According to r2SCAN meta-GGA, CsCl-type CoAl has a net magnetic moment μ of 0.00 Bohr magnetons per atom.
At the r2SCAN meta-GGA level, MnAlCr4S8 [F-43m] shows a net magnetic moment μ of 0.57 Bohr magnetons per atom.
At the r2SCAN meta-GGA level, Ga4Hf5O16 [C2/m] shows a net magnetic moment μ of 0.00 Bohr magnetons per atom.
According to r2SCAN meta-GGA, LaSb3O9 [Cmcm] has a net magnetic moment μ of 0.00 Bohr magnetons per atom.
At the r2SCAN meta-GGA level, Th2Cu5Al5 [Pmmm] shows a net magnetic moment μ of 0.00 Bohr magnetons per atom.
According to LAK, FeOCl [Pmmn] (remark: in its own antiferromagnetic order) has a net magnetic moment μ of 0.00 Bohr magnetons per atom.
At the r²SCAN+U level, Li3FeV(PO4)2(OH)2 [P1] shows a net magnetic moment μ of 0.00 Bohr magnetons per atom.
At the DFT (PBEsol) level, L12 Fe3Ge (+1% equibiaxial strain in (001)) shows a net magnetic moment μ of 1.56 Bohr magnetons per atom. Experimentally, unstrained Fe3Ge (Pm-3m) has a net moment of 1.65 μB/atom (by magnetisation measurements).
At the LAK level, L21 Mn2VGa shows a net magnetic moment μ of 1.19 Bohr magnetons per atom. Measurements on Mn2VGa (Fm-3m) find a saturation moment per atom of 0.415 μB (L2_1).
At the TASK level, H4CuO2Cl2 [Pmna] (at 7.5 gigapascals) shows a net magnetic moment μ of 0.11 Bohr magnetons per atom.
At the r2SCAN meta-GGA level, Mo9Ge [P4/mmm] shows a net magnetic moment μ of 0.00 Bohr magnetons per atom.
According to r2SCAN meta-GGA, VRuIrAl [F-43m] has a net magnetic moment μ of 0.25 Bohr magnetons per atom.
At the r2SCAN meta-GGA level, BiScS3 [Pnma] shows a net magnetic moment μ of 0.00 Bohr magnetons per atom.
According to r2SCAN meta-GGA, TlV3O9 [C2/c] has a net magnetic moment μ of 0.00 Bohr magnetons per atom.
At the r2SCAN meta-GGA level, V12Au3Si [Pmmm] shows a net magnetic moment μ of 0.00 Bohr magnetons per atom.
At the r²SCAN+rVV10 level, NaCl-type AmTe shows a net magnetic moment μ of 3.50 Bohr magnetons per atom.
At the r²SCAN+rVV10 level, spinel CuZr2S4 shows a net magnetic moment μ of 0.00 Bohr magnetons per atom.
According to HSE06 hybrid DFT, CrNbO3 [R-3c] has a net magnetic moment μ of 1.00 Bohr magnetons per atom.
At the r²SCAN+U level, Sr2YAlCr2O7 [Ima2] shows a net magnetic moment μ of 0.00 Bohr magnetons per atom.
According to r2SCAN meta-GGA, LiMnNpS4 [C2/c] has a net magnetic moment μ of 1.00 Bohr magnetons per atom.
According to r²SCAN+U, CoB2O4 [C2/c] has a net magnetic moment μ of 0.00 Bohr magnetons per atom.
At the r²SCAN+U level, CuNiSnO4 [Imma] shows a net magnetic moment μ of 0.14 Bohr magnetons per atom.
According to r2SCAN meta-GGA, CaAu2Al [Pnma] has a net magnetic moment μ of 0.00 Bohr magnetons per atom.
At the DFT (PBEsol) level, Pb2CrO4 [I4/mmm] shows a net magnetic moment μ of 0.29 Bohr magnetons per atom.
According to r²SCAN+U, AlTi3O8 [Pmmn] (remark: the magnetic order is undecided) has a net magnetic moment μ of 0.08 Bohr magnetons per atom.
At the r2SCAN meta-GGA level, Fe3Pt7 [C2/m] shows a net magnetic moment μ of 1.23 Bohr magnetons per atom.
At the r2SCAN meta-GGA level, CoInCrS3 [P21/m] shows a net magnetic moment μ of 0.00 Bohr magnetons per atom.
At the r2SCAN meta-GGA level, VFeCu [Cmcm] shows a net magnetic moment μ of 0.15 Bohr magnetons per atom.
At the r²SCAN+U+rVV10 level, Ag3MnBr6Cl2 [C2/m] shows a net magnetic moment μ of 0.00 Bohr magnetons per atom.
At the r2SCAN meta-GGA level, YZnSi [P-6m2] shows a net magnetic moment μ of 0.00 Bohr magnetons per atom.
According to DFT (PBEsol), CoPd [Pmma] (-3% equibiaxial strain in (001)) has a net magnetic moment μ of 1.11 Bohr magnetons per atom. In experiments on unstrained CoPd (alloy, Fm-3m), the saturation moment per atom is 1.165 μB (magnetic induction).
According to r2SCAN meta-GGA, MgNbCoIr [F-43m] has a net magnetic moment μ of 0.00 Bohr magnetons per atom.